First-principles data

According to r²SCAN, Y₃Sc₃NiTe₂ in P-62m, hexagonal has a mean Bader basin volume (Y) of 19.3 Å³, a mean Bader basin volume (Sc) of 16.7 Å³, a mean Bader basin volume (Ni) of 33.8 Å³ and a mean Bader basin volume (Te) of 38.4 Å³.
According to r2SCAN+rVV10 with HSE06 band edges, the tetragonal ZnGeP₂(101)/zinc-blende BeTe(110) interface has a valence offset (film less substrate) of -0.02 eV and a conduction offset (film less substrate) of -0.53 eV.
According to r²SCAN, K₂ZnCr₄O₁₄·2H₂O in P-1, triclinic has an electron Frohlich coupling of 10.1 and a mean longitudinal polar phonon of 38 meV.
According to r²SCAN, half-Heusler TiPtGe in F-43m (+1% uniaxial strain along [111]) has a volume of 18 Å³/atom.
According to r²SCAN, TmV₆Sn₆ in P6/mmm, hexagonal (remark: metallic, and in good metals electrons carry most of the heat) has a bulk over shear modulus of 1.48, a longitudinal sound speed of 5.46 km/s, a transverse sound speed of 3.25 km/s, a mean sound speed of 3.60 km/s, a Debye temperature of 407 K and a minimum lattice thermal conductivity of 0.96 W/(m K).
According to HSE06, Sr₂SnO₄ in Pbam, orthorhombic has a calculated band gap of 4.1 eV. Experiment gives Sr2SnO4 (Cmce) an optical gap of 4.6 eV (roughly, at an unstated temperature, by optical absorption).
According to r²SCAN, YAl₂Si₂ in P-3m1, trigonal has a shear modulus of 46 GPa and a Young's modulus of 117 GPa.
According to r²SCAN, Hf2PtZn in Amm2 has a plasma frequency of 3.86 eV, a rms Fermi velocity of 3.88 ×10⁵ m/s, a resistivity times mean free path of 13.6 ×10⁻¹⁶ Ω m², a lowest plasma frequency of 3.19 eV, a highest plasma frequency of 4.66 eV and a resistivity times mean free path along best axis of 10.8 ×10⁻¹⁶ Ω m².
According to r²SCAN, BaMg₃(CO₃)₄ in R32, rhombohedral has a rms displacement along one axis at 0 K (Ba) of 0.038 Å, a rms displacement along one axis at 0 K (Mg) of 0.052 Å, a rms displacement along one axis at 0 K (C) of 0.051 Å and a rms displacement along one axis at 0 K (O) of 0.061 Å.
According to HSE06, a (11-1)-oriented surface of La₂Ti₃O₉ in C2/m, monoclinic (top layer half a plane of O, then LaTi₂O₂, 4 O and La₂Ti₂O₂, from the bulk band edges) has a surface ionization energy of 7.6 eV.
According to r2SCAN+rVV10, In(IO₃)₂(OH)·H₂O in P-1, triclinic has an elastic constant (C44) of 20.6 GPa, an elastic constant (C55) of 20.9 GPa, an elastic constant (C66) of 19.1 GPa, an elastic constant (C14) of 0.6 GPa, an elastic constant (C15) of -0.5 GPa and an elastic constant (C16) of 10.4 GPa.
At the r2SCAN+rVV10 level, MoSn₄S₁₀ in C2/m, monoclinic shows a magnetic moment of 0.1 μB/atom.